First-principles data

According to PBEsol, hexagonal Be₂Li₄GeSi (P6̄m2) has an electron-phonon-coupling-weighted log-average phonon energy of 38.5 meV and a twice the first moment of the Eliashberg function α²F(ω) of 541 meV². At the PBE0 level, tetragonal Sr₅CaN₂Bi₂ (I4/mmm) shows a calculated bandgap energy of 1.43 eV. At the LDA level, a sheet of ZrNCl (R-3m) (2 layers) shows an energy of cleavage of 0.15 J m⁻². At the rev-vdW-DF2 level, rhombohedral Pb₃I₄Br₂ (R3̄m) shows a net magnetization of 0.00 μ_B/atom. According to linear response in PBEsol, rhombohedral InPbTe₂ (R3̄m) has an electron-phonon coupling constant λ of 0.81. At the a fit to the RPA's screening (on r²SCAN's bands) level, kesterite SnZnNa₂S₄ shows an inverse screening length of 1.16 Å⁻¹. According to r²SCAN+rVV10, rhombohedral rubidium germanium trichloride (R3c) has an atomic volume of 29.6 Å^3/atom. Experimentally, RbGeCl3 (P21/m) has a volume of 30.86 Å³/atom (diffraction). According to r²SCAN+U linear response, triclinic V₂DyCaO₆ (P1) (transition: Curie) has a TC^MFA (linear response) of 185 K and a magnon bandwidth from linear-response theory of 181 meV. According to PBE, trigonal ZrCdCSe (P3m1) has a lowest zone-centre optic mode frequency (negative when imaginary) of 71.97 cm^-1. According to r²SCAN+rVV10, Y2SnCl2 (R-3m) has a theoretical density of 4.31 g/cc, a ΔE vs. competing phases of 87 meV atom⁻¹, an energy of cohesion of 4.75 eV atom⁻¹ and a total density of states (TDOS) at EF of 0.16 per eV per atom. According to r2SCAN, PdPtF8 (C2) has a theoretical density of 5.97 g/cc, a ΔE vs. competing phases of -8 meV atom⁻¹ and an energy of cohesion of 3.09 eV atom⁻¹. At the r²SCAN+rVV10 level, CsSrCl3 (Cmcm) shows a net magnetization of 0.00 μ_B/atom. At the r2SCAN level, Cu3Au-type Ir₃Hf shows an electrical resistivity at 300 K of 10.8 μΩ cm. According to r2SCAN, tetragonal HgZnSe₄C₄N₄ (I4̄) has a formation enthalpy of 0.18 eV atom⁻¹. According to r2SCAN, tetragonal Pb₄PtNa₂ (P4/mmm) has a theoretical density of 9.39 g/cc, an energy of cohesion of 2.95 eV atom⁻¹ and a total density of states (TDOS) at EF of 0.39 per eV per atom. At the SCAN level, cubic boron monoarsenide (F4̄3m) (+4.5% [111] uniaxial strain) shows a hole effective mass (harmonic mean over directions) of 0.242 mₑ, an elastic strain energy of 27.69 meV atom⁻¹ and an axial stress under uniaxial loading (tensile positive) of 14.01 GPa. According to HSE06, with the vacuum from r²SCAN+rVV10, the (110) surface of ScGa3P4 (I-42m) has a surface ionisation potential at the HSE06 level of 5.90 eV and a depth of the HSE06 conduction band minimum below the vacuum level of 3.78 eV. According to r2SCAN, monoclinic AlAgSiS₄ (Pc) has a theoretical density of 3.23 g/cc, a ΔE vs. competing phases of 17 meV atom⁻¹ and an energy of cohesion of 4.10 eV atom⁻¹. According to AM05, tetragonal Mo₂TaTi (P4mm) has a lowest zone-centre optic mode frequency (negative when imaginary) of 124.6 cm^-1. At the PBEsol level, platinum (at a pressure of 5 GPa) shows an a-axis length of 3.896 Å, a theoretical density of 21.91 g/cc, an average nearest-neighbor distance ⟨dNN⟩ of 2.755 Å, a shortest center-to-vertex distance in the Pt coordination polyhedron of 2.755 Å, a maximum first-shell Pt–neighbour separation r_max of 2.755 Å and a (V − V0)/V0 of -1.646 %. Experimentally, Pt (Fm-3m) at ambient pressure has a density of 21.45 g/cm³ (pure). Experimentally, Pt (cubic, Fm-3m) at ambient pressure has a = 3.92 Å. At the PBEsol level, tetragonal lithium zinc thiophosphate (I4̄) shows a lowest zone-centre optic mode frequency (negative when imaginary) of 79.18 cm^-1, a Tr(κL)/3 at room temperature of 3.842 W/m-K, a κ_lat ⊥ c at room temperature of 3.536 W/m-K, a c-axis phonon thermal conductivity κph at room temperature of 4.452 W/m-K and a lattice thermal conductivity (κxx + κyy + κzz)/3 at room temperature with one isotope per element of 3.873 W/m-K. According to PBEsol, CsAu (Pm-3m) (+0.8% biaxial strain in the (110) plane) has an incompressibility of 14 GPa. At the r²SCAN+rVV10 level, monoclinic Re₂Sb₄O₁₃ (P2₁/c) shows a min. optical phonon freq. (Γ point) of 23 cm^-1, a max. Gamma-point phonon frequency (incl. LO/TO splitting) of 993 cm^-1 and a lowest principal static relative permittivity of 11.34. At the r2SCAN level, cubic ScAgCs₂F₆ (Fm3̄m) shows a net magnetization of 0.00 μ_B/atom.